Computed values

Compound, Space group, Case, Functional, Remark, Result, experiment
triclinic C₁₃H₁₂Cl₂FeN₃O₃, "P1̄, no. 2", -, r2SCAN+rVV10, -, average Bader charge of N -1.36 e; average Bader charge of H 0.14 e; average Bader charge of Fe 1.72 e; average Bader charge of C 0.43 e; average Bader charge of O -1.20 e; average Bader charge of Cl -0.63 e, -
tetragonal MgMn₄Sn₆ intermetallic, "I4̄2m, no. 121", -, r2SCAN, -, Fermi-level DOS projected onto Mn 3d orbitals (per eV per Mn atom) 0.61; Fermi-level DOS projected onto Sn 5s orbitals (per eV per Sn atom) 0.045; Fermi-level DOS projected onto Sn 5p orbitals (per eV per Sn atom) 0.27, -
tetragonal Zr₂Pd₂InBi intermetallic, "I4̄2d, no. 122", -, HSE06 with spin–orbit coupling, -, thermoelectric power of the undoped crystal at 300 K -298 uV/K; thermoelectric power of the undoped crystal at 600 K -185 uV/K; thermoelectric power of the undoped crystal at 900 K -147 uV/K, -
monoclinic LaPtH₅ (lanthanum platinum hydride), "C2/c, no. 15", -, r2SCAN, -, imaginary dielectric function ε2 (interband only) at 3 eV 2.6; imaginary dielectric function ε2 (interband only) at 5 eV 6.5, -
tetragonal TaTiCo₄Al₂ intermetallic, "P4/mmm, no. 123", -, PBEsol+DMFT, -, largest persistent d-electron local moment in the paramagnet 0.425 Bohr magnetons; maximum equal-time d-shell moment 1.579 Bohr magnetons; effective mass enhancement 1.797, -
hexagonal Tb₅Zr₃Ni₁₆As₁₂ (terbium zirconium nickel arsenide), "P6̄2m, no. 189", -, r2SCAN, -, Fermi-level DOS projected onto Tb 5d orbitals (per eV per Tb atom) 0.30; Fermi-level DOS projected onto Zr 4d orbitals (per eV per Zr atom) 0.68; Fermi-level DOS projected onto Ni 3d orbitals (per eV per Ni atom) 0.64; Fermi-level DOS projected onto As 4s orbitals (per eV per As atom) 0.013; Fermi-level DOS projected onto As 4p orbitals (per eV per As atom) 0.27, -
orthorhombic SrYGa₃ intermetallic, "Cmcm, no. 63", -, r2SCAN, -, color coordinate L* 76; a* value -2; b* (CIELAB color) 9; CIELAB chroma 9, -
tetragonal Zr₂TaNi intermetallic, "P4/mmm, no. 123", -, r2SCAN, -, ε′(633 nm) -13; imaginary part of the dielectric function at 633 nm 29, -
cubic NiPtCuGa intermetallic, "F4̄3m, no. 216", -, r2SCAN, -, unscreened Drude ħω_p 6.34 eV; lowest plasmon energy 14.54 eV; plasmonic quality factor −ε1/ε2 at 633 nm 0.12; αs (opaque sample) 37 %; visible light transmittance of a 10 nm film 27 %; mean imaginary part of the interband dielectric function from 800 to 2500 nm 20, -
P63/mmc AuSn(10-10) on Cmcm BaPdS2(110), -, -, r2SCAN+rVV10 with HSE06 band edges, this method failed a lab check: a barrier's change between two metals on one substrate, n-SBH 0.22 eV; p-SBH 0.99 eV, -
CaTe, F-43m, -, G0W0 with spin-orbit coupling, -, computed bandgap 4.51 eV, CaTe (Fm-3m): optical gap 4.1 eV
VRu2P, Cmcm, -, r2SCAN, -, maximum spin moment within an atomic sphere 1.06 Bohr magnetons, -
tetragonal Ti₃BiTe (titanium bismuth telluride), "P4/nmm, no. 129", -, r2SCAN, -, elastic shear modulus 19 GPa; Young's modulus of elasticity 48 GPa, -
monoclinic RuO₄ (ruthenium tetraoxide), "C2/c, no. 15", +1% biaxial strain in the (001) plane, BEEF-vdW, -, computed bandgap 2.51 eV, -
wurtzite-stannite copper cadmium germanium sulfide, "Pmn2₁, no. 31", -, r2SCAN, -, electron-phonon contribution to the band gap temperature coefficient at 300 K (fixed lattice) -0.16 meV/K; constant-volume zero-point band-gap renormalisation -57 meV; explicit electron-phonon contribution to the Eg shift at 300 K (zero-point plus thermal) -82 meV, -
monoclinic Ag₂UV₂Se₆ (silver uranium vanadium selenide), "C2/m, no. 12", -, r2SCAN shifted to the HSE06 gap, -, long-wavelength limit of the optical refractive index n∞ 3.41; ε_inf 11.6; refractive index at 589 nm 2.94; zero-frequency electronic birefringence Δn(0) 0.827; 589 nm birefringence 0.181; threshold energy for direct absorption of 1 per micrometer 0.93 eV, -